With DFT-r2SCAN, we obtain for Mn (No. 229) an atomic volume of 10.5 A^3/atom. Measurements on Mn (I-43m) find a volume of 12.21 Å³/atom (298 K, diffraction). Calculations on BaPt$_{4}$B (No. 191) with DFT-r2SCAN yield an atomic volume of 17.4 A^3/atom. Calculations on ordered MgZnZr$_{0.5}$Ti$_{0.5}$Ir (No. 115) with rev-vdW-DF2 yield an atomic volume of 16.0 A^3/atom. With OFR2, we obtain for TiSi$_{39}$C$_{40}$ (No. 6) an atomic volume of 10.5 A^3/atom. With DFT-r2SCAN, we obtain for Y$_{2}$Zr$_{3}$Ni$_{4}$ (No. 14) an atomic volume of 19.0 A^3/atom. Calculations on Cu$_{3}$O (No. 162) with DFT-r2SCAN yield an atomic volume of 10.7 A^3/atom. Calculations on Cs$_{2}$Cu$_{3}$SnF$_{12}$ (No. 14) with r2SCAN+U yield an atomic volume of 16.4 A^3/atom. With DFT-HSE06, we obtain for Ba2VO4 (P21/c) an atomic volume of 17.4 A^3/atom. Calculations on Sc$_{2}$MnZnC (No. 123) with DFT-r2SCAN yield an atomic volume of 15.9 A^3/atom. Calculations on orthorhombic SrPbO$_{3}$ (No. 62) with r2SCAN+rVV10 yield an atomic volume of 14.6 A^3/atom. Experimentally, it has a volume of 14.54 Å³/atom (diffraction). With DFT-r2SCAN, we obtain for MgCo6AsP3 (P-6m2) an atomic volume of 11.6 A^3/atom. Calculations on CdIn3GeN5 (P21) with DFT-r2SCAN yield an atomic volume of 14.6 A^3/atom. With MACE-MPA-0 (machine-learned potential), we obtain for TiO$_{2}$ (No. 194) (pressurized to 2 GPa) an atomic volume of 24.3 A^3/atom. Experimentally, TiO2 (P42/mnm) at ambient pressure has a volume of 10.41 Å³/atom (diffraction). With DFT-PBEsol, we obtain for Cd2Zn3S3Se2 (R3m) (+0.8% uniaxial strain along [0001]) an atomic volume of 22.8 A^3/atom. With r2SCAN+rVV10, we obtain for FrTl$_{5}$Cl$_{6}$ (No. 12) an atomic volume of 33.8 A^3/atom. With DFT-HSE06, we obtain for AgSbF$_{6}$ (No. 148) (pressurized to 6 GPa) an atomic volume of 13.6 A^3/atom. Experimentally, AgSbF6 (Ia-3) at ambient pressure has a volume of 14.70 Å³/atom (diffraction). Calculations on Ag$_{7}$V$_{18}$O$_{48}$ (No. 1) with r2SCAN+U yield an atomic volume of 12.6 A^3/atom. Calculations on Rb2Pt3Se2S2 (Fmm2) (1 + 1 superlattice) with PET-OMat-S (machine-learned potential) yield an atomic volume of 27.8 A^3/atom. With DFT-r2SCAN, we obtain for MgHfTi (P4/nmm) an atomic volume of 20.7 A^3/atom. With r2SCAN+U, we obtain for Ac$_{2}$CdMnO$_{6}$ (No. 12) an atomic volume of 13.5 A^3/atom. Calculations on rhombohedral ZnPt6La2B (R-3m, rhombohedral) with DFT-r2SCAN yield an atomic volume of 18.4 A^3/atom. With optB88-vdW, we obtain for half-Heusler ZrPdSn an atomic volume of 21.9 A^3/atom. Experimentally, it has a volume of 21.05 Å³/atom (diffraction). With MACE-MPA-0 (machine-learned potential), we obtain for ordered GeS$_{0.5}$Te$_{0.5}$ (No. 26) (remark: doubtful: it relaxed to a cell whose proportions differ from the given one's by over 8%) an atomic volume of 31.7 A^3/atom. With DFT-r2SCAN, we obtain for Pb$_{2}$YNbO$_{6}$ (No. 12) (ε$_{biax}$ = +1.6% in the (001) plane) an atomic volume of 14.6 A^3/atom. Calculations on C$_{12}$H$_{20}$N$_{2}$O (No. 4) with r2SCAN+rVV10 yield an atomic volume of 8.0 A^3/atom. Calculations on Zr$_{2}$Al (No. 140) (under uniaxial strain of +3% in the [100] direction) with DFT-PBEsol yield an atomic volume of 20.5 A^3/atom. With PET-OMat-S (machine-learned potential), we obtain for Hg$_{3}$SSe$_{2}$ (No. 156) (pressurized to 2 GPa) an atomic volume of 28.3 A^3/atom. Calculations on BaZn$_{2}$Si (No. 160) with DFT-PBEsol yield an atomic volume of 22.9 A^3/atom. Calculations on NbW$_{2}$S$_{3}$Te$_{2}$Se (No. 8) with r2SCAN+D3(BJ) yield an atomic volume of 21.5 A^3/atom. Calculations on PbTi4(PO4)6 (R-3) with DFT-r2SCAN yield an atomic volume of 13.1 A^3/atom. Calculations on PtPd$_{2}$Tl (No. 12) with MACE-MPA-0 (machine-learned potential) yield an atomic volume of 17.4 A^3/atom. With DFT-r2SCAN, we obtain for La$_{6}$In$_{2}$C (No. 225) an atomic volume of 30.8 A^3/atom.